Compound, Space group, Case, Method, Volume per atom [A^3/atom], expt.
NbOTe, Pmmn, -, r2SCAN+rVV10, 20.9, -
TiRu2Ta3, P4/mmm, -, PBEsol, 15.9, -
AlFeK2O4, Pc, -, PBE, 15.9, -
rock-salt titanium nitride, Fm-3m, -, LDA, 9.1, volume = 9.49 Å³/atom (diffraction)
ZnSO4, I-42m, -, r2SCAN+rVV10, 10.9, ZnSO4 (Pnma): volume = 11.48 Å³/atom (diffraction)
Tl3BrF2, Cmcm, -, PBEsol, 28.0, -
1T-LiTiSe2, P-3m1, -, PBEsol, 17.7, -
cubic perovskite barium metaplumbate, -, -, r²SCAN, 15.8, BaPbO3 (C2/m): volume = 15.47 Å³/atom (diffraction)
Cu2BaSe2, I4/mmm, -1% (001) biaxial strain, PBE, 21.8, unstrained Cu2BaSe2 (I4/mmm): volume = 21.52 Å³/atom (diffraction)
InMnCaO4, P2_1, -, r2SCAN+U+rVV10, 11.7, -
FeMgAs, P-62m, -, r²SCAN, 15.8, -
chalcopyrite magnesium germanium arsenide, -, -, PET-OMAD-S (machine-learned potential), 24.6, -
periclase (magnesium oxide), -, +1.2% (001) biaxial strain, rigid-ion Morse (force field), 9.7, "unstrained MgO (Fm-3m): volume = 9.35 Å³/atom (300 K, diffraction)"
CuZr2, I4/mmm, -, r2SCAN+rVV10, 19.1, volume = 19.33 Å³/atom (diffraction)
SnThBr6, P-31c, -, r2SCAN+rVV10, 35.1, -
K2MnF5, C2/c, -, r2SCAN+U+rVV10, 15.9, -
RhLaSr8, R-3m, -, r²SCAN, 51.8, -
graphite (C), P63/mmc, +1.2% biaxial strain in the (0001) plane, rev-vdW-DF2, 8.9, unstrained C (P63/mmc): volume = 8.82 Å³/atom (diffraction)
PbAg2GeS4, Ama2, -, HSE06, 23.4, -
Y2TeSe2, Immm, -, HSE06, 32.2, -
Nb3MgS6, R-3, -, r²SCAN, 19.1, -
AlIn2N2Sb, I-4m2, -, LDA, 17.8, -
TaCuSr2O6, I4/m, -, HSE06, 12.1, -
NiTbSi2, Cmcm, -, r²SCAN, 16.2, volume = 16.24 Å³/atom (diffraction)
Li3PO2S2, Pc, -, r2SCAN+rVV10, 13.8, -
rock-salt barium selenide, Fm-3m, +1% (001) biaxial strain, PET-MAD-S 1.6 (machine-learned potential), 37.2, unstrained BaSe (Fm-3m): volume = 35.94 Å³/atom (diffraction)
UNTe, P4/nmm, -, r²SCAN, 21.9, volume = 19.60 Å³/atom (diffraction)
SnBaRb2Po4, I-42m, -, r2SCAN+rVV10, 41.3, -
rock-salt ScN, Fm-3m, at 4 GPa, PBE, 11.3, ScN (Fm-3m) at ambient pressure: volume = 10.94 Å³/atom (diffraction)
RuNb2, P-3m1, -, r²SCAN, 16.4, -
B2 LaMg, Pm-3m, -, PBEsol, 29.8, volume = 31.05 Å³/atom (diffraction)
Zr2Li5, R-3m, -, r²SCAN, 20.1, -